First-principles data

Ta2RuAl3 (P63/mmc), (10-10) surface, 4.4 Å film by PBEsol+DMFT → Sommerfeld parameter γ 7.158 mJ/(mol K²)
β-iron monoboride by PBEsol+DMFT at 600 K with a fixed double counting, paramagnetic → DMFT gap in the paramagnetic phase 0.0 eV, effective mass enhancement from dynamical mean-field theory 2.40, Sommerfeld coefficient γ per formula unit from DMFT 21.0 mJ/(mol K²), largest instantaneous local magnetic moment along one axis from DMFT 1.92 μ_B, maximum persistent local moment μ_loc (one Cartesian component, paramagnetic DMFT) 0.94 μ_B [lab value: band gap 0 eV (a metal, no gap), Sommerfeld coefficient 10.33 mJ/(mol K²)]
cubic Na₆CaI₈ (Fm3̄m, #225) by r2SCAN+rVV10 → C_V,m at 50 K 210 J/(mol K), C_V,m at 100 K 312 J/(mol K), C_V,m at 200 K 356 J/(mol K), C_V,m at 298 K 366 J/(mol K), C_V,m at 600 K 372 J/(mol K), C_V,m at 1000 K 374 J/(mol K)
hexagonal Mg₄RhIrIn₂ (P6̄m2, #187) by r2SCAN → energy above the ground-state hull 13 meV/atom, cohesion energy 3.42 eV atom⁻¹, density of states at the Fermi level 0.51 per eV per atom, γ_band 9.60 mJ/(mol K²), ρ_calc 6.72 g/cc, formation enthalpy with spin-orbit coupling -0.386 eV atom⁻¹
orthorhombic Ba₇In₃O₂ (Cmmm, #65) by r2SCAN → energy above the ground-state hull 7 meV/atom, cohesion energy 3.52 eV atom⁻¹, density of states at the Fermi level 0.54 per eV per atom, γ_band 15.2 mJ/(mol K²), ρ_calc 5.52 g/cc
tetragonal NbRh₅Ge (P4/mmm, #123) by r2SCAN → energy above the ground-state hull 46 meV/atom, cohesion energy 5.85 eV atom⁻¹, density of states at the Fermi level 0.57 per eV per atom, γ_band 9.52 mJ/(mol K²), ρ_calc 10.82 g/cc
tetragonal LaNi₂P₂ (I4/mmm, #139) by PBEsol+DMFT → Sommerfeld parameter γ 4.865 mJ/(mol K²) [lab value: Sommerfeld coefficient 7.4 mJ/(mol K²) (at low temperatures, from the heat capacity, on a polycrystal)]
LaNiIn6 (P4/mmm) by r2SCAN → energy above the ground-state hull 52 meV/atom, cohesion energy 3.20 eV atom⁻¹, density of states at the Fermi level 0.28 per eV per atom, γ_band 5.36 mJ/(mol K²), ρ_calc 7.58 g/cc
rhombohedral Hf₂TaNb₃N₆ (R32, #155) by PBEsol+DMFT → Sommerfeld parameter γ 8.45 mJ/(mol K²)
CsB3H8 (Cmcm) by r2SCAN → phonon entropy S_ph(50 K) 30 J/(mol K), phonon entropy S_ph(100 K) 67 J/(mol K), phonon entropy S_ph(200 K) 121 J/(mol K), phonon entropy S_ph(298 K) 163 J/(mol K), phonon entropy S_ph(600 K) 271 J/(mol K), phonon entropy S_ph(1000 K) 380 J/(mol K)
NaCl-type yttrium monoselenide (YSe) by r2SCAN → phonon entropy S_ph(50 K) 9.8 J/(mol K), phonon entropy S_ph(100 K) 29.2 J/(mol K), phonon entropy S_ph(200 K) 58.0 J/(mol K), phonon entropy S_ph(298 K) 76.8 J/(mol K), phonon entropy S_ph(600 K) 110.8 J/(mol K), phonon entropy S_ph(1000 K) 136.2 J/(mol K)
hexagonal Ti₄InO₂S (P6̄m2, #187) by PBEsol+DMFT → Sommerfeld parameter γ 19.456 mJ/(mol K²)
melt-quenched amorphous tin aluminum oxide (Sn₀.₇₈Al₀.₂₂O₁.₈₉) by r2SCAN+rVV10 (remark: a learned potential made the glass) → vibrational entropy at 300 K 2.19 k_B per atom, zero-point vibrational energy (ZPVE) 73.3 meV/atom
monoclinic Ca₅SeS₄ (C2/m, #12) by r2SCAN → phonon entropy S_ph(50 K) 16 J/(mol K), phonon entropy S_ph(100 K) 79 J/(mol K), phonon entropy S_ph(200 K) 203 J/(mol K), phonon entropy S_ph(298 K) 292 J/(mol K), phonon entropy S_ph(600 K) 460 J/(mol K), phonon entropy S_ph(1000 K) 586 J/(mol K)
orthorhombic MgSiPAs (I2₁2₁2₁, #24) by PBEsol → wavenumber of the lowest-lying optical phonon at the Brillouin zone centre (negative if imaginary) 90.16 cm-1, average linear thermal expansion coefficient at room temperature 2.250 ×10⁻⁶ K⁻¹, average Grüneisen parameter at room temperature 0.279, C_p at room temperature 86.36 J/(mol K), absolute entropy at 298.15 K 105.44 J/(mol K)
monoclinic FeNb₃Se₈S₂ (Pm, #6) by r2SCAN+rVV10 → energy above the ground-state hull 27 meV/atom, cohesion energy 4.56 eV atom⁻¹, density of states at the Fermi level 0.30 per eV per atom, γ_band 9.9 mJ/(mol K²), ρ_calc 5.73 g/cc